* Ti3.5V0.5O7 in P1, random alloy: r²SCAN+U volume 10.7 Å³/atom
* TaNbS4 in Pc: r²SCAN+D3(BJ) volume 19.4 Å³/atom
* Nb6AuSb in Pm-3: r2SCAN volume 18.1 Å³/atom
* La2Te3 in R-3c: r²SCAN+rVV10 volume 41.0 Å³/atom
* RbMgH2F in P4/mmm: PBEsol+D4 volume 13.3 Å³/atom
* SrGa2O4 in P21/c: r2SCAN volume 14.3 Å³/atom; vs expt.: volume = 14.42 Å³/atom (diffraction)
* Zr0.938Ru0.062O2 in P21/c, random alloy: r2SCAN volume 11.8 Å³/atom
* beta-GaS in P63/mmc: r²SCAN+D3(BJ) volume 21.4 Å³/atom; vs expt.: volume = 21.57 Å³/atom (diffraction)
* Y6SbTe3S2 in C2/m: r²SCAN+rVV10 volume 26.3 Å³/atom
* Ti2TaNbCo2Al10 in I4/mmm: MACE-MPA-0 (machine-learned potential) volume 15.2 Å³/atom
* V3Te4 in P63/m: r²SCAN+SOC volume 23.5 Å³/atom; vs expt.: V3Te4 (C2/m): volume = 22.29 Å³/atom (diffraction)
* TaNi5Cu2 in I4/mmm: r2SCAN volume 11.5 Å³/atom